With r2SCAN+rVV10, we obtain for amorphous Sb49Te32S19 (remark: a learned potential made the glass) a Born effective charge averaged over S atoms of -2.79 e, a Born effective charge averaged over Sb atoms of 2.73 e and a Born effective charge averaged over Te atoms of -2.51 e.

With r²SCAN, we obtain for La3Ni4 (Cmcm) a CIELAB lightness L* of 79, a CIE 1976 a* coordinate of 0.00, a yellowness (b*) of 2 and a chroma (C*ab) of 2.

With r²SCAN, we obtain for Ti5Te4 (I4/m) (at 300 K) (remark: These force constants put the top of the spectrum at 262 cm⁻¹, where frozen waves give 276, so the fit is doubtful) a frequency at which the normalised accumulated lattice thermal conductivity reaches 50% of 42 cm⁻¹ and a frequency at which the normalised accumulated lattice thermal conductivity reaches 90% of 102 cm⁻¹.

With r²SCAN, we obtain for BaZn2Al4 (Cmmm) a CIELAB lightness L* of 87, a CIE 1976 a* coordinate of 1, a yellowness (b*) of 2 and a chroma (C*ab) of 2.

With r2SCAN+rVV10, we obtain for Cs4Pr6OsI13 (C2/m) an average Bader volume per Cs atom of 42.5 Å³, an average Bader volume per Pr atom of 23.3 Å³, an average Bader volume per Os atom of 39.7 Å³ and an average Bader volume per I atom of 53.1 Å³.

With r2SCAN+U, we obtain for Ce7BBr12 (R-3) a formation energy per atom of -1.91 eV atom⁻¹.

Calculations on electrons in CsHSi2O5 (Pnma) with r2SCAN+SOC yield a thermoelectric power (TEP) at 900 K with doping of 1e+18 per cubic centimetre of -549 uV/K, a thermoelectric power (TEP) at 900 K with doping of 1e+19 per cubic centimetre of -352 uV/K and a thermoelectric power (TEP) at 900 K with doping of 1e+20 per cubic centimetre of -168 uV/K.

Calculations on the point defect v_Ir^{0} (site 2 of 3) in La2Ir4CuGa3 (P-4m2) (30-atom cell) with r2SCAN+D3(BJ)-ATM yield an average DOS within approximately ±0.4 eV of the Fermi level of 0.454 states/eV per atom.

With PET-MAD-S 1.6 (machine-learned potential), we obtain for Y2CS (R-3m) a lowest q = 0 optical phonon frequency ν_opt (minus sign if imaginary) of 142.2 cm⁻¹.

Calculations on TaCrMnGa (F-43m) with r²SCAN yield a CIELAB lightness L* of 79, a CIE 1976 a* coordinate of -1, a yellowness (b*) of -2 and a chroma (C*ab) of 2.

Calculations on HfTi2Ni3PdAs4 (Pm) with r²SCAN yield a resistivity × MFP, worst axis of 130 ×10⁻¹⁶ Ω m².

With r²SCAN, we obtain for BiCuPdSe3 (P212121) an average volume per atom of 23.1 Å³/atom. Experimentally, BiCuPdSe3 (P212121) has a volume of 22.66 Å³/atom (diffraction).

With r2SCAN+rVV10, we obtain for P4/nmm CuMnAs(100) on Fm-3m ZrO2(111) a shortest film–substrate distance of 1.95 angstrom and an interfacial dipole energy of 0.11 eV.

With r²SCAN, we obtain for GaCrV3Se8 (R3m) (at 600 K) a cubic anharmonicity of the forces at classical thermal amplitudes as a percentage of the harmonic term of 25, a four-phonon scattering as a percentage of all scattering of heat-carrying phonons of 5 and a coherence contribution to lattice thermal conductivity in percent of 5.

With LDA, we obtain for VNbO4 (Cmm2) (spins parallel) a net magnetization of 0.29 μB per atom.

Calculations on Zr6VRh5 (Immm) with r²SCAN yield an average Bader charge of Zr of 1.46 e, an average Bader charge of V of 0.08 e and an average Bader charge of Rh of -1.76 e.

With r²SCAN, we obtain for ZnNi4O5 (C2/m) an elastic shear modulus of 94 GPa and an E of 246 GPa.

Calculations on Sc2S3-type lutetium sesquiselenide with r²SCAN yield a calculated density of 7.21 g/cc, an energy above the lowest-energy combination of other phases of -152 meV per atom and a cohesive energy per atom of 5.34 eV atom⁻¹.

With r2SCAN+U and HSE06, we obtain for Sr3Fe2O5 (Cmmm) (remark: has imaginary modes) an ε∞ of 4.53, a refr. index of 2.13, an optical anisotropy Δn of 0.263, a normal-incidence reflectance below the band gap of 0.130, an αel of 18.3 Å³ per formula unit and a maximum polar-mode LO frequency ωLO of 613 cm⁻¹.

Calculations on a film of Cr (110) on rock salt-structured LiCl (110) with r2SCAN+rVV10 with HSE06 band edges yield an n-type barrier height of 2.85 eV.

Calculations on holes in ScInO3 (R-3) with HSE06+SOC yield a thermoelectric power (TEP) at 900 K with doping of 1e+18 per cubic centimetre of 883 uV/K, a thermoelectric power (TEP) at 900 K with doping of 1e+19 per cubic centimetre of 685 uV/K, a thermoelectric power (TEP) at 900 K with doping of 1e+20 per cubic centimetre of 486 uV/K and a thermoelectric power (TEP) at 900 K with doping of 1e+21 per cubic centimetre of 288 uV/K.

Calculations on Ca4Ni11FeO16 (P1) with r2SCAN+U yield an elastic shear modulus of 86 GPa and an E of 221 GPa.

With LDA, we obtain for MgAg2SnTe4 (I-4) an average volume per atom of 32.2 Å³/atom.

With r2SCAN with HSE06 band edges, we obtain for the point defect Li_Ta in Li8TaNb7O24 (R3) an unpaired electron count at charge +3 of 1, an unpaired electron count at charge +2 of 2, an unpaired electron count at charge +1 of 1, an unpaired electron count at charge 0 of 0.00 and an unpaired electron count at charge -1 of 1.